We ran G0W0+BSE on C6H3Cl3 (#15) ((001) biaxial strain, ε = -0.8%) and found that its exciton binding energy (lowest direct state) is 1.840 eV and its refractive index n at 589 nm with electron-hole interaction is 1.757.

We ran r²SCAN on Rh4PdPt5 (P4/mmm) and found that its Pd-site Vzz is 0.45 ×10²¹ V/m², its EFG asymmetry (Pd) is 0.00, its magnitude of CQ(Pd) is 7.19 MHz and its Pd NQR frequency ν_NQR (highest line) is 2.16 MHz.

We ran r²SCAN on PtNi5 (P4/mmm) and found that its lowest q = 0 optical phonon frequency ν_opt (minus sign if imaginary) is 87.09 1/cm.

We ran r2SCAN + spin-orbit coupling on p-type transport in Be2GeN4Si (#82) and found that its thermopower S with 1e+18 carriers/cm³ at 900 K is 804 μV K⁻¹, its thermopower S with 1e+19 carriers/cm³ at 900 K is 605 μV K⁻¹, its thermopower S with 1e+20 carriers/cm³ at 900 K is 408 μV K⁻¹ and its thermopower S with 1e+21 carriers/cm³ at 900 K is 219 μV K⁻¹.

When FeTa2S6 (Cm) is calculated with r2SCAN+rVV10, the E_f is -0.95 eV atom⁻¹.

We ran r²SCAN on AlAu5Ga (#74) and found that its atomic volume is 18.6 Å^3/atom.

When Mg2PtZn3 (R-3m) is calculated with r²SCAN, the density of states at the Fermi energy including spin-orbit interaction is 0.26 per eV per atom and the cohesive energy with SOC is 2.64 eV atom⁻¹.

We ran r2SCAN+rVV10 on Ag2MnSe4Si (#121) and found that its largest spin magnetic moment in an atom-centered sphere is 4.30 μB.

We ran r²SCAN on B2Hf2Ni (#65) and found that its unsigned on-site spin magnetic moment (Ni, w/ SOC) is 0.37 μB.

We ran PBEsol on ordered Ti0.2Zr0.8 (#87) and found that its C33 is 116.8 GPa, its C44 is 52.54 GPa, its Drude plasma energy ħω_p averaged over directions is 4.821 eV, its intraband plasma energy for polarisation parallel to the basal plane is 4.837 eV, its Drude ħω_p (c-axis component) is 4.788 eV and its directionally averaged resistivity–mean free path product is 8.173 10⁻¹⁶ Ω m².

We ran r²SCAN on CuInRh2Sc4 (#166) and found that its Sc 3d orbital occupancy per atom is 1.8, its scandium 3d band centre (filled states only, Fermi level at zero) is -2.13 eV, its Rh 4d orbital occupancy per atom is 8.4, its rhodium 4d band centre (filled states only, Fermi level at zero) is -2.62 eV, its Cu 3d orbital occupancy per atom is 9.7 and its copper 3d band centre (filled states only, Fermi level at zero) is -3.37 eV.

We ran HSE06 on F5KZr (#71) ((001) biaxial strain, ε = -0.5%) and found that its calculated energy band gap is 8.32 eV.

We ran PBEsol on cesium hexabromotungstate(IV) (#225) and found that its atomic volume is 32.5 Å^3/atom. In the lab, it shows a volume of 34.34 Å³/atom (diffraction).

When F6Fr2Rb3 (#12) is calculated with r²SCAN, the distance between the nearest rubidium and fluorine atoms is 2.75 Å and the distance between the nearest francium and fluorine atoms is 2.93 Å.

We ran PBEsol on a (11-20)-oriented La2LuO6Sc surface (#156) (slab thickness = 7.4 Å) and found that its surface formation energy is 0.93 J m⁻².

We ran r2SCAN+U on bismuth nickelate (#148) and found that its Bi-site Vzz is 17.4 ×10²¹ V/m², its EFG asymmetry (Bi) is 0.00, its magnitude of CQ(Bi) is 177 MHz, its Bi NQR frequency ν_NQR (highest line) is 29.5 MHz, its Ni-site Vzz is 0.06 ×10²¹ V/m² and its EFG asymmetry (Ni) is 0.00.